| Formula | Symmetry | System | Method | Volume [A^3/atom] | experiment |
|---|---|---|---|---|---|
| C15 Al2Ca | Fd-3m | - | PET-OMat (a learned potential that was trained on PBE), at its own relaxed structure and not DFT's | 21.5 | volume 21.49 Å³/atom (diffraction) |
| CuRh2W | I4/mmm | - | r²SCAN | 13.6 | - |
| PdAgTeO6 | P-31c | - | r²SCAN | 12.2 | - |
| HfLi2Sr2Se5 | C2/m | under biaxial strain of -0.5% in the (001) plane | r²SCAN | 24.4 | - |